With PBEsol+DMFT at 600 K with a fixed double counting, paramagnetic, we obtain for ZrTiCr2Ge2 [P-62m] (double counting: fixed, kelvin: 600) a paramagnet's gap by DMFT of 0.0 eV, a mass enhancement by DMFT of 3.4, an electronic heat capacity coefficient γ by DMFT, per formula unit of 93.7 mJ/(mol K²), a lasting local moment by DMFT of 2.0 μB and an instantaneous local moment by DMFT of 2.80 μB. With r2SCAN+rVV10, we obtain for CdTe2 [P-421m] a calculated band gap of 1.1 eV. Experiment gives CdTe2 (Pa-3) a band gap of 1.08 eV (film, indirect gap). With r²SCAN, we obtain for Sr4Ba2N3H3 [C2/m] an electronic permittivity by r2SCAN of 5.53. With r²SCAN, we obtain for Sn2Co6Mn3As [Cmcm] a volume of 13 Å³/atom. With GGA-PBEsol, we obtain for Rh2Sr [Fd-3m] a density of 8.790 g/cm³, a mean distance to the nearest neighbour of 2.851 Å, a lattice constant a of 7.626 Å and a mean distance from the Rh site to its 6 nearest neighbours of 2.696 Å. When it is measured, the density is 8.605 g/cm³ (Cu2Mg type (C15)) and a = 7.695 Å (Cu2Mg type (C15), X-ray diffraction). Calculations on Ca in a 10 nm thick Ga18In18N36 layer with HSE06 with charge correction yield a level above the valence edge of 0.5292 eV. With GW (G0W0@r2SCAN), we obtain for tetragonal lithium indate (start: r²SCAN) a calculated band gap of 3.9 eV. In the lab, it shows a band gap of 4.0 eV (tetragonal, powder, UV-vis diffuse reflectance). Calculations on Li2PtS2 [Immm] with r2SCAN+rVV10 yield a volume of 18 Å³/atom. With r²SCAN, we obtain for NaAlSe2 [I4/mcm] a density of 3.74 g/cm³ and a cohesive energy of 3.64 eV/atom. Calculations on AuLaGe [P63mc] (at 2 GPa) with r²SCAN yield a change in volume of -2.354 %. Calculations on Al4Mn3Si3N10 [C2] with r²SCAN yield a density of 3.94 g/cm³, an energy above competing phases of 47 meV/atom and a cohesive energy of 5.53 eV/atom. With r²SCAN, we obtain for ordered Ga0.5Al0.5P [P-4m2] (biaxially strained by -2% in the (001) plane) a volume of 20 Å³/atom. Calculations on V2TaCN2 [P3m1] with MACE-MPA-0 (machine-learned potential) yield a volume of 10 Å³/atom. With r²SCAN, we obtain for TiFe2S4 [I-42m] a spin polarisation of a current along its best direction of 0.0 %, a largest altermagnetic splitting of 0.00 eV, a mean altermagnetic splitting of 0.000 eV and a lead of the best altermagnetic order over the best other of -0.4 meV per magnetic atom. Calculations on K3NiF6 [P21/c] with r2SCAN+U yield a magnetic moment of 0.0 μB/atom. Calculations on SnInCuSe4 [I-4] with HSEsol yield a volume of 26 Å³/atom. With r²SCAN, we obtain for ZnCu2O4 [Imma] a density of 5.96 g/cm³, an energy above competing phases of 155 meV/atom, a cohesive energy of 3.72 eV/atom and a states at Fermi level of 0.33 per eV per atom. With r²SCAN, we obtain for ReCa2H6 [Fm-3m] (remark: the magnetic order is undecided) a largest atomic moment of 0.34 μB and a lead of parallel spins over the best other order of -5 meV per magnetic atom. With GGA-PBE, we obtain for AgTi [P4/nmm] a density of states within about 0.2 eV of the Fermi level of 0.595 states/eV per atom and a mean Fermi velocity of 4.014 10⁵ m/s. Calculations on TcN [P63mc] (no spin) with r²SCAN yield a density of 8.43 g/cm³, a cohesive energy of 5.52 eV/atom and a states at Fermi level of 0.61 per eV per atom. Calculations on NaCl-type copper monoiodide with r2SCAN+rVV10 yield a volume of 23 Å³/atom. Measurements on CuI (F-43m) find a volume of 29.08 Å³/atom (diffraction). Calculations on Sc2Be2I [P-6m2] with GGA-PBE yield a formation energy of -0.4 eV/atom. With r²SCAN, we obtain for Cu2LiO2 [Pnma] a density of 5.51 g/cm³, an energy above competing phases of -19 meV/atom and a cohesive energy of 4.11 eV/atom. Calculations on NaCoSnO4 [P-6] (no spin) with r²SCAN yield a volume of 10 Å³/atom. Calculations on the (0001) face of ZnGeP2S6 [P-31c] with r²SCAN yield a surface semilocal ionisation energy of 5.81 eV and a surface semilocal electron affinity of 3.76 eV. Calculations on Au3HgAsO4 [P1] with HSE06+D3 yield a calculated band gap of 1.2 eV. With r2SCAN, from the elastic constants, we obtain for NiTiGe half-Heusler a longitudinal sound speed of a polycrystal of 6.52 km/s, a shear sound speed of a polycrystal of 3.75 km/s and a Debye temperature from the elastic constants of 504 K. Calculations on GeBrF [P21/c] with r2SCAN+D4 yield a density of 3.98 g/cm³. With r²SCAN, we obtain for cubic SrF2 [Fm-3m] a calculated band gap of 7.6 eV. Calculations on Y2Pt4CdIn [P4/mmm] with r²SCAN yield a formation energy of -0.9 eV/atom. Calculations on Hg2Sb2HBr [R3m] with r2SCAN+rVV10 yield a formation energy of 0.1 eV/atom. Calculations on Be2Pd2Sr [Fddd] with GGA-PBE yield a density of 5.90 g/cm³, an energy above competing phases of 69 meV/atom, a cohesive energy of 3.74 eV/atom and a states at Fermi level of 0.28 per eV per atom.